Calculated properties

At the r2SCAN+D3(BJ)-ATM level, AuInPd₂ (space group P4mm, #99) shows a cell volume per atom of 16.8 Å^3/atom.

At the PBEsol level, HfTaW2C4 (space group C2/m) (+1.6% biaxial strain in the (001) plane) shows a cell volume per atom of 11.1 Å^3/atom.

At the r2SCAN level, BaCu₂S₂ (space group I4/mmm, #139) shows a cell volume per atom of 19.1 Å^3/atom. Experiment gives BaCu2S2 (Pnma) a volume of 19.67 Å³/atom (diffraction).

At the PBEsol level, VCr (space group Imma, #74) shows a cell volume per atom of 11.9 Å^3/atom.

According to vdW-DF-cx, Nb₃Se₇ (space group P6₃/m, #176) has a cell volume per atom of 21.4 Å^3/atom.

According to r2SCAN, SmMnB₄ (space group Pbam, #55) has a cell volume per atom of 10.2 Å^3/atom. In experiments on it, the volume is 10.02 Å³/atom (diffraction).

At the r2SCAN level, KY₂CuSe₄ (space group Cmcm, #63) shows a cell volume per atom of 25.6 Å^3/atom.

According to r2SCAN, ScZrMn₄ (space group F4̄3m, #216) has a cell volume per atom of 16.4 Å^3/atom.